When monoclinic Al3GaAg4 [C2/m] is calculated with r²SCAN, the ΔE_hull is 46 meV atom⁻¹, the cohesive energy is 3.13 eV/atom, the DOS at E_F is 0.30 per eV per atom, the bare linear specific-heat coefficient γ_b is 5.68 mJ/(mol K²) and the D_calc is 7.29 g/cm^3.
We ran r2SCAN+rVV10 on monoclinic Sn4Ag3Se8 [C2/m] and found that its ΔE_hull is 39 meV atom⁻¹, its cohesive energy is 3.33 eV/atom, its DOS at E_F is 0.33 per eV per atom, its bare linear specific-heat coefficient γ_b is 11.9 mJ/(mol K²), its D_calc is 6.61 g/cm^3 and its formation enthalpy with spin-orbit coupling is -0.329 eV/atom.
We ran r²SCAN on rhombohedral InPd2RuSc4 [R-3m] and found that its ΔE_hull is 63 meV atom⁻¹, its cohesive energy is 4.86 eV/atom, its DOS at E_F is 0.60 per eV per atom, its bare linear specific-heat coefficient γ_b is 11.28 mJ/(mol K²) and its D_calc is 6.80 g/cm^3.
We ran r²SCAN on tetragonal In4AuNi [P4/mmm] and found that its ΔE_hull is 2 meV atom⁻¹, its cohesive energy is 3.20 eV/atom, its DOS at E_F is 0.35 per eV per atom, its bare linear specific-heat coefficient γ_b is 4.98 mJ/(mol K²), its D_calc is 9.22 g/cm^3 and its formation enthalpy with spin-orbit coupling is -0.262 eV/atom.
When SrLa2Ag6 [P6/mmm] is calculated with r²SCAN, the ΔE_hull is 22 meV atom⁻¹, the cohesive energy is 3.26 eV/atom, the DOS at E_F is 0.70 per eV per atom, the bare linear specific-heat coefficient γ_b is 14.76 mJ/(mol K²) and the D_calc is 7.39 g/cm^3.
We ran r²SCAN on TiTa4Ir5 [P4/mmm] and found that its ΔE_hull is 10 meV atom⁻¹, its cohesive energy is 7.92 eV/atom, its DOS at E_F is 0.68 per eV per atom, its bare linear specific-heat coefficient γ_b is 16.0 mJ/(mol K²), its D_calc is 18.42 g/cm^3 and its formation enthalpy with spin-orbit coupling is -0.709 eV/atom.
When tetragonal Al8Ni4Hf [I4/mmm] is calculated with r²SCAN, the ΔE_hull is 33 meV atom⁻¹, the cohesive energy is 4.71 eV/atom, the DOS at E_F is 0.43 per eV per atom, the bare linear specific-heat coefficient γ_b is 13.1 mJ/(mol K²), the D_calc is 5.89 g/cm^3 and the formation enthalpy with spin-orbit coupling is -0.576 eV/atom.
We ran r²SCAN on monoclinic nickel diselenide (NiSe2) [C2/m] and found that its ΔE_hull is 39 meV atom⁻¹, its cohesive energy is 3.52 eV/atom, its DOS at E_F is 0.44 per eV per atom, its bare linear specific-heat coefficient γ_b is 3.09 mJ/(mol K²) and its D_calc is 6.63 g/cm^3. Measurements on NiSe2 (Pa-3) find a Sommerfeld coefficient of 8.49 mJ/(mol K²) (by heat capacity). Measurements on NiSe2 (pyrite, Pa-3) find a density of 6.72 g/cm³ (powder, 298 K, pycnometry).
When Mg5CuAg4 [P4/mmm] is calculated with r²SCAN, the ΔE_hull is 14 meV atom⁻¹, the cohesive energy is 2.57 eV/atom, the DOS at E_F is 0.27 per eV per atom, the bare linear specific-heat coefficient γ_b is 6.4 mJ/(mol K²) and the D_calc is 5.87 g/cm^3.
We ran r²SCAN on tetragonal Sn4CuPt3Y2 [P-4m2] and found that its ΔE_hull is 98 meV atom⁻¹, its cohesive energy is 4.97 eV/atom, its DOS at E_F is 0.38 per eV per atom, its bare linear specific-heat coefficient γ_b is 9.0 mJ/(mol K²), its D_calc is 10.1 g/cm^3 and its formation enthalpy with spin-orbit coupling is -0.726 eV/atom.
We ran r²SCAN on cubic GaCuIr2 [Fm-3m] and found that its ΔE_hull is 75 meV atom⁻¹, its cohesive energy is 5.41 eV/atom, its DOS at E_F is 0.90 per eV per atom, its bare linear specific-heat coefficient γ_b is 8.52 mJ/(mol K²), its D_calc is 16.14 g/cm^3 and its formation enthalpy with spin-orbit coupling is -0.146 eV/atom.
When hexagonal Zr2S [P6_3/mmc] is calculated with r²SCAN, the ΔE_hull is 21 meV atom⁻¹, the cohesive energy is 6.01 eV/atom, the DOS at E_F is 0.36 per eV per atom, the bare linear specific-heat coefficient γ_b is 2.58 mJ/(mol K²) and the D_calc is 5.81 g/cm^3.
We ran r²SCAN on tetragonal HfScSb [P4/nmm] and found that its ΔE_hull is 18 meV atom⁻¹, its cohesive energy is 5.07 eV/atom, its DOS at E_F is 0.82 per eV per atom, its bare linear specific-heat coefficient γ_b is 5.82 mJ/(mol K²), its D_calc is 8.37 g/cm^3 and its formation enthalpy with spin-orbit coupling is -0.754 eV/atom.
We ran r²SCAN on orthorhombic Ga2Ag3 [Pnma] and found that its ΔE_hull is 75 meV atom⁻¹, its cohesive energy is 2.79 eV/atom, its DOS at E_F is 0.30 per eV per atom, its bare linear specific-heat coefficient γ_b is 3.55 mJ/(mol K²) and its D_calc is 8.73 g/cm^3.
We ran r²SCAN on orthorhombic Pt3Nb [Pmmn] and found that its ΔE_hull is 0.0 meV atom⁻¹, its cohesive energy is 6.59 eV/atom, its DOS at E_F is 0.56 per eV per atom, its bare linear specific-heat coefficient γ_b is 5.28 mJ/(mol K²), its D_calc is 18 g/cm^3 and its formation enthalpy with spin-orbit coupling is -0.702 eV/atom.
When In2Ga3 [R-3m] is calculated with r²SCAN, the ΔE_hull is 77 meV atom⁻¹, the cohesive energy is 2.59 eV/atom, the DOS at E_F is 0.35 per eV per atom, the bare linear specific-heat coefficient γ_b is 4.10 mJ/(mol K²) and the D_calc is 6.69 g/cm^3.
We ran r²SCAN on La4MgSn12 [Im-3m] and found that its ΔE_hull is 52 meV atom⁻¹, its cohesive energy is 3.83 eV/atom, its DOS at E_F is 0.45 per eV per atom, its bare linear specific-heat coefficient γ_b is 18.2 mJ/(mol K²), its D_calc is 7.11 g/cm^3 and its formation enthalpy with spin-orbit coupling is -0.501 eV/atom.
When TaVNi [Amm2] is calculated with r²SCAN, the ΔE_hull is 12 meV atom⁻¹, the cohesive energy is 5.98 eV/atom, the DOS at E_F is 0.86 per eV per atom, the bare linear specific-heat coefficient γ_b is 6.06 mJ/(mol K²), the D_calc is 11.71 g/cm^3 and the formation enthalpy with spin-orbit coupling is -0.220 eV/atom.
We ran r²SCAN on ZrSi2-type titanium digermanide (TiGe2) and found that its ΔE_hull is 39 meV atom⁻¹, its cohesive energy is 4.55 eV/atom, its DOS at E_F is 0.26 per eV per atom, its bare linear specific-heat coefficient γ_b is 1.86 mJ/(mol K²) and its D_calc is 6.65 g/cm^3. Measurements on TiGe2 (TiSi2 type, Fddd) find a density of 6.69 g/cm³ (X-ray).
We ran r²SCAN on orthorhombic Cu5IrSc6 [Cmmm] and found that its ΔE_hull is 3 meV atom⁻¹, its cohesive energy is 4.66 eV/atom, its DOS at E_F is 0.65 per eV per atom, its bare linear specific-heat coefficient γ_b is 18.5 mJ/(mol K²), its D_calc is 6.38 g/cm^3 and its formation enthalpy with spin-orbit coupling is -0.426 eV/atom.
When trigonal Ga2Nb3TiC2 [P3m1] is calculated with r²SCAN, the ΔE_hull is 0.0 meV atom⁻¹, the cohesive energy is 6.29 eV/atom, the DOS at E_F is 0.36 per eV per atom, the bare linear specific-heat coefficient γ_b is 6.80 mJ/(mol K²) and the D_calc is 7.16 g/cm^3.
When orthorhombic TiNpLiS4 [Imma] is calculated with r²SCAN, the ΔE_hull is 52 meV atom⁻¹, the cohesive energy is 4.93 eV/atom, the DOS at E_F is 0.26 per eV per atom, the bare linear specific-heat coefficient γ_b is 4.27 mJ/(mol K²), the D_calc is 4.50 g/cm^3 and the formation enthalpy with spin-orbit coupling is -1.712 eV/atom.
We ran r²SCAN on rhombohedral Ga2Fe7Y3 [R-3m] and found that its ΔE_hull is 121 meV atom⁻¹, its cohesive energy is 4.38 eV/atom, its DOS at E_F is 0.59 per eV per atom, its bare linear specific-heat coefficient γ_b is 16.6 mJ/(mol K²) and its D_calc is 6.80 g/cm^3.
We ran r²SCAN on rhombohedral Sn2Au15La2 [R-3m] and found that its ΔE_hull is 53 meV atom⁻¹, its cohesive energy is 3.79 eV/atom, its DOS at E_F is 0.44 per eV per atom, its bare linear specific-heat coefficient γ_b is 19.6 mJ/(mol K²), its D_calc is 14.85 g/cm^3 and its formation enthalpy with spin-orbit coupling is -0.339 eV/atom.